## beta-mercuric sulfide
r2SCAN+rVV10 results
average volume per atom: 26 Å3/atom
expt.: volume = 25.05 Å³/atom (diffraction)

## AsOF (Cc)
GW (G₀W₀@r2SCAN) results
calculated VBM–CBM gap: 7.1 eV